Calculated properties

At the PBEsol+DMFT level, Al2 Ru5 in No. 166 shows a maximum long-time d-shell magnetic moment in the paramagnetic phase of 0.941 μ_B and a max. instantaneous d moment of 1.784 μ_B.
At the r²SCAN+U level, Co1 Fe5 O24 P6 in No. 146 shows an enthalpy of formation of -2.11 eV per atom.
According to r²SCAN+U, Ba2Fe3O8 in P-1 has a log-log slope of magnetic moment versus volume of 0.22 and a bulk modulus −V(∂P/∂V) of 87.4 GPa.
According to r2SCAN meta-GGA, Bi1 S2 Y3 in No. 164 has a G of 45.0 GPa, an elastic modulus of 114 GPa, a Poisson's ratio ν of 0.27, a density of 6.16 g/cc, a bulk modulus −V(∂P/∂V) of 81.6 GPa and a universal anisotropy index A^U of 1.4.
According to PET-OMat-S (machine-learned potential), α-cristobalite-like carbon dioxide in No. 92 has a Tr(κ_L)/3 at 300 K of 40.07 W/(m·K), a κ_L perpendicular to c at 300 K of 38.56 W/(m·K), a lattice contribution to the c-axis thermal conductivity at 300 K of 43.09 W/(m·K) and a κ_l,avg (300 K, no isotope scattering) of 40.15 W/(m·K).
At the r2SCAN meta-GGA level, Ca1 Cu2 Zn5 in No. 71 shows a nearest-neighbour bond length d(Cu–Zn) of 2.39 Å and a nearest-neighbour bond length d(Ca–Cu) of 3.03 Å.
According to r2SCAN meta-GGA, CaScAg4 in Cmmm has an electronic DOS at the Fermi energy of 0.54 per eV per atom.
According to r2SCAN meta-GGA, O3 Sn1 Ta1 in No. 5 (evaluated at temperature T = 300 K) has a lattice thermal conductivity κ_L of an individual 100 nm crystallite along the a axis of 3.1 W/(m·K), a lattice contribution to the thermal conductivity along b within one grain of size 100 nm of 2.9 W/(m·K) and a single-grain lattice thermal conductivity κ_l (c axis, 100 nm grain) of 1.7 W/(m·K).
At the HSE06 hybrid DFT level, graftonite ferrous phosphate shows a calculated E_g^dir of 3.82 eV.
According to r²SCAN+rVV10 and r²SCAN, As2 Cl9 Cs3 in No. 164 has a ν of the strongest IR band of 182 cm⁻¹, an integrated intensity of the strongest infrared absorption band of 841 km/mol, a total infrared intensity of 4110 km/mol and a highest polar longitudinal optical phonon frequency of 311 cm⁻¹.
At the DD-RSH-CAM level, a carbon dopant on a hafnium site in ferroelectric orthorhombic hafnium oxide shows an E(3-/4-) - E_VBM of 5.94 eV and an E_CBM - E(3-/4-) of 1.24 eV.
As measured, BiSBr (Pnma) has a smallest direct gap of 2.03 eV (film, photothermal deflection spectroscopy). According to HSEsol, demicheleite-(Br) (bismuth sulfobromide) has a calculated E_g^dir of 2.75 eV.
At the r²SCAN+rVV10 level, As6 Ba5 In2 in No. 55 shows a V/N of 32.1 Å³/atom.
At the HISS+SOC level, Be1 Cd1 Po2 in No. 31 shows a lowest zone-center optical phonon frequency (negative if imaginary) of 26.97 cm⁻¹.
At the r2SCAN meta-GGA level, a random mixed crystal of Ni0.75Cr0.25B in No. 63 shows an enthalpy of formation of -0.26 eV per atom.
According to HSE06 hybrid DFT, Na5 Np1 S5 in No. 12 has a calculated E_g^dir of 1.75 eV.